DFT results

HfS2Te4Zr2 [#8], +2.4% equibiaxial strain in (001)
functional: r²SCAN+D3(BJ)
lattice constant a: 20.58 Å
lattice constant b: 3.971 Å
lattice constant c: 6.495 Å
density: 5.854 g/cm³
mean distance to the nearest neighbour: 2.708 Å
shortest distance from Zr to its first shell of neighbours: 2.551 Å

La-Cu-Zn compound LaCu8Zn4 [#139]
functional: r²SCAN
resistivity times mean free path along worst axis: 14.3 ×10⁻¹⁶ Ω m²

Pr2ZrS5 (praseodymium zirconium sulfide) [#62]
functional: r²SCAN
highest phonon frequency: 347 cm-1
highest longitudinal phonon frequency at gamma: 346 cm-1
mean phonon frequency: 198 cm-1
Debye temperature of the mean phonon frequency: 380 K
widest phonon gap: 0 cm-1
zero point energy: 36.9 meV/atom

CuAgZn6 [P-6m2]
functional: r²SCAN
permittivity at 633 nm (ε1): 4.6
permittivity at 633 nm (ε2): 22

ordered Sn0.2Ge0.8Se [#12], 119Sn Mössbauer resonance
functional: r²SCAN
isomer shift against CaSnO3 or SnO2 (Sn): 3.64 mm/s

MgLi2SiTe4 [I-42m]
functional: LDA
calculated smallest direct gap: 1.373 eV

bilayer with Cu2WS4 on top of phosphorene
functional: r²SCAN+rVV10 with HSE06 band edges
remark: this method failed a lab check: barrier for holes
hole barrier from the lower sheet into the upper: 0.947 eV

InZrSbO6 [P21]
functional: r²SCAN+rVV10
formation energy: -2.44 eV per atom

ordered Ba0.2Sr0.8S [#71], temperature: 300 K
functional: r²SCAN+rVV10
cubic forces at classical thermal displacements percent of harmonic: 17
four phonon percent of heat carrying phonons scattering: 7
tunnelling percent of conductivity: 3

ErY3S6 [R-3]
functional: r²SCAN+rVV10
formation energy: -2.39 eV per atom

AlCrSnO6 (aluminum chromium tin oxide) [#102], temperature: 300 K
functional: r²SCAN+U
cubic forces at classical thermal displacements percent of harmonic: 15
four phonon percent of heat carrying phonons scattering: 3
tunnelling percent of conductivity: 5

NiPdTe3 (nickel palladium telluride) [#6]
functional: r²SCAN
interband ε2 (3 eV): 8.6
interband ε2 (5 eV): 5.1

Mg-Ag-Zn compound MgAgZn [#187]
functional: r²SCAN
states at the Fermi level per eV per atom of its element (Ag 4d): 0.035
states at the Fermi level per eV per atom of its element (Zn 3d): 0.003

Re-Be compound ReBe22 [#227]
functional: r²SCAN
elastic constant (C11): 346 GPa
elastic constant (C12): 37.9 GPa
elastic constant (C44): 170 GPa

P6_3/mmc Mg(10-11) on top of P-3m1 Sm2O2Se(01-11)
functional: r²SCAN+rVV10
shortest distance across: 2.02 Å
interface dipole: 1.03 eV

LaZnPO [R-3m]
functional: r²SCAN
bulk modulus: 98 GPa

Cmc21 K2Se3(100) on R-3m NaHoS2(0001), fit 2
functional: r²SCAN+rVV10
work of separation: 0.228 J/m²
shortest distance across: 2.85 Å
interface dipole: 1.08 eV

AgGaSnSe4 (silver gallium tin selenide) [#82]
functional: r²SCAN+rVV10
band centre from the valence band top (filled shells, Sn 5s): -7.87 eV
electrons per atom (filled shells, Sn 5p): 2.0
electrons per atom (filled shells, Se 4p): 4.5
band centre from the valence band top (filled shells, Se 4p): -2.42 eV

Lu4Hf3O12 (lutetium hafnium oxide) [#2], temperature: 600 K
functional: r²SCAN
lattice thermal conductivity (a): 3.0 W/(m K)
lattice thermal conductivity (b): 3.4 W/(m K)
lattice thermal conductivity (c): 2.7 W/(m K)

Ge3La2Ni4Sb [#115]
functional: r²SCAN
formation energy: -0.68 eV per atom

Mg3CdZn2Se6 (magnesium cadmium zinc selenide) [#1]
functional: HSE06
calculated band gap: 2.79 eV

euclase (AlBeHO5Si)
functional: optB88-vdW
volume: 8.8 Å³ per atom
expt.: volume = 8.67 Å³/atom (diffraction)

Eu6SbO12 [R-3]
functional: r²SCAN
site moments (Eu): 5.89 μB

CdGeO5Pb [#15]
functional: r²SCAN
mean Bader basin volume (Pb): 13.4 Å³
mean Bader basin volume (Cd): 15.5 Å³
mean Bader basin volume (Ge): 8.1 Å³
mean Bader basin volume (O): 14.2 Å³